Compound & Space group & Case & Theory & Remark & Calculated band gap [eV] & experiment \\
\hline
CaInZnSi2 & I-4m2 & - & DFT (r2SCAN) & - & 0.00 & - \\
tetragonal ZnNiO$_2$ & I4$_1$/amd & - & hybrid DFT (HSE06) & - & 3.43 & - \\
orthorhombic RbMgAuS$_2$ & Cmme & - & GW (G₀W₀@PBE) & - & 3.22 & - \\
rhombohedral yttrium oxychloride & - & - & hybrid DFT (HSE06) & - & 5.79 & - \\
tetragonal copper(II) metaarsenite (CuAs$_2$O$_4$) & P4$_2$/mbc & - & DFT (r2SCAN) & - & 1.63 & - \\
perovskite YGaO$_3$ & - & - & GW (G₀W₀@r²SCAN) & - & 6.43 & - \\
monoclinic Ga$_4$N$_2$PAs & Pm & - & hybrid DFT (HSE06) & - & 0.00 & - \\
tetragonal La$_2$Pd$_4$AuZn$_3$ & P-4m2 & - & DFT (r2SCAN) & - & 0.00 & - \\
trigonal GaGeO$_3$ & P-31m & - & hybrid DFT (HSE06) & - & 3.86 & - \\
La2ScInO6 & P21/c & - & hybrid DFT (HSE06) & - & 5.94 & - \\
Hg2TcCl8 & C2/m & - & hybrid DFT (HSE06) & - & 2.60 & - \\
orthorhombic TlNa$_2$Bi & Pmmn & - & hybrid DFT (HSE06) & doubtful & 0.46 & - \\
Mg3HgZnS5 & R3m & +0.5% biaxial strain in the (11-20) plane & DFT (r2SCAN) & - & 1.61 & - \\
Fe3TeO8 & P2 & - & hybrid DFT (HSE06) & - & 1.17 & - \\
triclinic BaH$_2$SiP$_4$O$_{14}$ & P-1 & - & hybrid DFT (HSE06) & - & 7.86 & - \\
IrAg3 & Cmmm & on the lattice of IrRh3 & hybrid DFT (HSE06) & - & 0.00 & - \\
KSbO3 & R-3 & - & r²SCAN+rVV10 & - & 3.62 & - \\
trigonal BaMnZnF$_6$ & P312 & - & DFT (PBEsol) & - & 1.91 & - \\
cubic Zr$_3$InN & Pm-3m & under uniaxial strain of -2% in the [001] direction & HSE03 & - & 0.00 & - \\
trigonal MgZn$_4$O$_5$ & P3m1 & - & hybrid DFT (HSE06) & - & 2.73 & Mg0.2Zn0.8O (wurtzite, P63mc): band gap 3.58 eV (film, 300 K, UV-Vis transmittance and reflectance) \\
monoclinic LiGd(CN$_2$)$_2$ & P2$_1$/m & - & hybrid DFT (HSE06) & - & 4.31 & - \\
CaSO3 & P21/m & - & DFT (r2SCAN) & - & 4.73 & - \\
monoclinic CsKFe$_2$I$_8$ & C2/m & - & r²SCAN+U+rVV10 & - & 1.40 & - \\
tetragonal strontium trisulfide (SrS$_3$) & P-42$_1$m & (1 0 0) slab, 6.7 Å slab & DFT (PBEsol) & - & 1.44 & - \\
orthorhombic barium triselenide (BaSe$_3$) & Cmcm & - & r²SCAN+rVV10 & - & 0.27 & BaSe3 (P-421m): band gap 1.6 eV (powder, optical absorption edge) \\
cubic Y$_3$Os$_4$Ge$_{13}$ & Pm-3n & - & DFT (r2SCAN) & - & 0.00 & band gap 0 eV (Pr3Rh4Sn13 type, cP40, a metal, no gap) \\
CsAuPo & Pmma & - & hybrid DFT (HSE06) & - & 1.60 & - \\
rhombohedral Y$_2$In$_2$S & R-3m & +2% biaxial (0001) strain at constant perpendicular cell length & r²SCAN+D3(BJ) & - & 0.00 & - \\
SrZnOTe & P63mc & - & hybrid DFT (HSE06) & - & 2.89 & - \\
monoclinic Ag$_5$MnTe$_6$ & C2/m & - & hybrid DFT (HSE06) & - & 0.00 & - \\
tetragonal YFeSi & P4/nmm & - & vdW-DF-cx & - & 0.00 & - \\
tetragonal Sr$_2$ZrNi$_3$Sb$_4$ & P-4m2 & - & hybrid DFT (HSE06) & - & 0.00 & - \\